formula & symmetry & system & theory & remark & result & experiment \\
\hline
magnesium zinc niobium oxide (Mg$_{2}$Zn$_{2}$Nb$_{2}$O$_{9}$) & P$\bar{3}$c1, trigonal & gap: G0W0 & the Bethe-Salpeter equation (on r²SCAN's bands) & - & binding energy of the lowest singlet exciton by the Bethe-Salpeter equation 0.431 eV; height of the first bright exciton above the lowest singlet 0.000 meV; separation of the lowest singlet from the first that isn't dark 0.000 meV; total oscillator strength of the first bright exciton 0.56 per nm³; best-polarised oscillator strength of the first bright exciton 0.8 per nm³; height of the lowest singlet exciton above the lowest triplet 74.6 meV & - \\
tantalum niobium antimonide (TaNbSb$_{2}$) & Imm2, orthorhombic & (010) surface plane, 9.3 Å slab & PBEsol & - & work function 4.61 eV & - \\
TiLaSbO$_{6}$ & P312, trigonal & - & r2SCAN & - & density 5.48 g/cm³; energy above competing phases 8 meV/atom; cohesive energy 5.98 eV/atom & - \\
Pt2CuAl & P4/mmm & - & rSCAN & doubtful: it includes the strain energy of another functional's geometry & formation energy -0.75 eV/atom & - \\
silver platinum bromide (Ag$_{2}$PtBr$_{6}$) & P$\bar{3}$1m, trigonal & - & r²SCAN+rVV10 & - & density-of-states mass of the electrons 3.38 mₑ; electron mass in the lightest direction 0.52 mₑ; electron mass in the heaviest direction 1.41 mₑ; electrons' distance to the next band at their edge 0.20 eV; density-of-states mass of the holes 1.27 mₑ; hole mass in the lightest direction 0.73 mₑ & - \\
B3 ZnO & - & biaxial ε$_{∥}$ = -1%, (111) plane & PET-MAD-S 1.6+D3(BJ) (machine-learned potential) & - & volume 11.5 Å³/atom & unstrained ZnO (P63mc): volume 11.80 Å³/atom (diffraction) \\
Sr$_{2}$PBr & R$\bar{3}$m, rhombohedral & - & HSE06 & - & theoretical band gap 2.22 eV & - \\
lithium nickel oxide (Li$_{3}$Ni$_{4}$O$_{8}$) & R$\bar{3}$, rhombohedral & - & r²SCAN+U & the magnetic order is undecided & largest atomic moment 0.99 μB; magnetisation 0.09 T; lead of parallel spins over the best other order -1 meV per magnetic atom & - \\
rock-salt CsBr & Fm-3m & (001) surface, 7.2 Å film & LDA & - & surface ionization energy 5.66 eV & CsBr (Pm-3m): surface ionisation energy 7.29 eV (photoelectric threshold) \\
Pt & Fm$\bar{3}$m, cubic & - & r²SCAN+rVV10 & - & volume 15.2 Å³/atom & volume 15.09 Å³/atom (diffraction) \\
Ag2TaSbO6 & R-3 & - & r2SCAN & - & formation energy -1.66 eV/atom & - \\
Au2CuIn & P-6m2 & - & PBEsol & - & density of states within about 0.2 eV of the Fermi level 0.252 states/eV per atom; shear modulus (Hill average) 17.62 GPa; Young's modulus (Hill average) 50.41 GPa; elastic constant C11 138.6 GPa; elastic constant C12 118.5 GPa; elastic constant C13 104.7 GPa & - \\
AlYSiTe & P3m1, trigonal & - & HSE06 & - & theoretical least direct gap 1.28 eV & - \\
Na2LiBiSb2 & P4/mmm & - & r2SCAN & - & volume 25.1 Å³/atom & - \\
lithium silver nickel fluoride (Li$_{2}$Ag$_{3}$Ni$_{2}$F$_{10}$) & I4/mmm, tetragonal & - & r²SCAN+U & the magnetic order is undecided & largest atomic moment 1.73 μB; magnetisation 0.06 T; lead of parallel spins over the best other order -23 meV per magnetic atom & - \\
hafnium vanadium molybdenum carbide (HfVMoC$_{2}$) & R3m, rhombohedral & - & PBEsol & - & density 9.832 g/cm³; mean distance to the nearest neighbour 2.113 Å; lattice constant a 3.087 Å; lattice constant c 21.45 Å; mean distance from the Hf site to its 3 nearest neighbours 2.199 Å & - \\